First-principles data

Experiment gives CaS (Fm-3m) a bulk modulus of 56.7 GPa (oldhamite, isothermal, high-pressure XRD). At the PBE level, rock-salt CaS (space group #225) shows a bulk modulus K of 58 GPa. At the PBEsol level, delafossite CuInO2 (under an applied pressure of 3 GPa) shows a bulk modulus K of 151 GPa. At the PBE level, LaB3O6 (space group #4) shows a bulk modulus K of 143 GPa. According to PET-OMAD-S (machine-learned potential), ordered GaP0.75As0.25 (space group #115) has a bulk modulus K of 74 GPa. According to PBEsol, MgCdZnS3 (space group #156) has a bulk modulus K of 65 GPa. At the PBEsol level, ordered GaP0.5As0.5 (space group #156) shows a bulk modulus K of 76 GPa. At the PBEsol level, Hf2TaC3 (space group #164) shows a bulk modulus K of 285 GPa. At the r2SCAN level, TlV2S4 (space group #44) shows a bulk modulus K of 47 GPa. According to PET-OMAD-S (machine-learned potential), B2 CdAg has a bulk modulus K of 90 GPa. As measured, AgGaTe2 (I-42d) has a bulk modulus of 41.21 GPa (powder). According to PBEsol, chalcopyrite AgGaTe2 has a bulk modulus K of 49 GPa. At the LDA level, CaAgTeF (space group #129) shows a bulk modulus K of 68 GPa. According to PBEsol, ordered In0.25Ga0.75Sb (space group #115) has a bulk modulus K of 49 GPa. According to PBE, cubic RuSe2 has a bulk modulus K of 140 GPa. At the SevenNet-0+D3(BJ) (machine-learned potential) level, CsRbPtI6 (space group #216) shows a bulk modulus K of 13 GPa. At the r2SCAN level, NbGaAl2 (space group #119) shows a bulk modulus K of 137 GPa. At the PBEsol level, CsCl-type LiHg (space group #221) shows a bulk modulus K of 39 GPa. According to SevenNet-l3i5 (machine-learned potential), TiNbCo6 (space group #187) has a bulk modulus K of 212 GPa. According to PBEsol, Al2GaP2As (space group I-4m2) has a bulk modulus K of 81 GPa. According to r2SCAN+U, double perovskite Ba2NiMoO6 has a bulk modulus K of 144 GPa. According to r2SCAN, Hf3Ir2Pt7 (space group #123) has a bulk modulus K of 262 GPa. In the lab, NbV (alloy, Im-3m) shows a bulk modulus of 153.8 GPa (from elastic constants measured by in-situ neutron diffraction). At the r2SCAN level, NbV (space group #221) shows a bulk modulus K of 179 GPa. At the MACE-MPA-0 (machine-learned potential) level, PtRhCu2 (space group #119) shows a bulk modulus K of 177 GPa. At the r2SCAN+rVV10 level, NaNiTe (space group #129) shows a bulk modulus K of 45 GPa. In experiments on GaP (F-43m), the bulk modulus is 89 GPa (cubic). At the PBEsol level, zinc-blende GaP shows a bulk modulus K of 85 GPa.